First-principles data

The (10-10) facet of hexagonal Zr2VCo3 [P63/mmc, no. 194] (film 13.0 angstroms in thickness) was studied in PBEsol, where its work function equals 3.73 eV. In the lab, VTe2 (P-3m1) shows a work function of 4.7 eV (film, 1 layer, (001) face, 300 K, synchrotron photoemission). Within r2SCAN+D4, the (001) surface of monoclinic VTe2 [C2/m] is found to have a work function of 5.14 eV. Within r²SCAN, the (11-21) surface of NiPdP [P-62m] (ending in NiP over Pd) is found to have a work function of 5.02 eV. The (0001) surface of YIr3B2 [P6/mmm] (ending in YB2 over 3 Ir) was studied in r²SCAN, where its work function equals 2.80 eV. The (111) facet of cubic Ru2MnAl [Fm-3m, no. 225] (outermost layer a half-occupied layer of Ru, subsurface Al) was studied in r²SCAN, where its work function equals 4.48 eV. Within r²SCAN, the (112) facet of D022 HfAl3 is found to have a work function of 4.05 eV. Within r²SCAN, the (001) surface of Rh4Zn2AlSn [P4/mmm] (ending in half a plane of ZnSn over 2 Rh) is found to have a work function of 4.40 eV. Within HSE03, the (001) facet of filled β-Mn-type Mo3Pd2N (film 5.1 angstroms in thickness) is found to have a work function of 4.30 eV.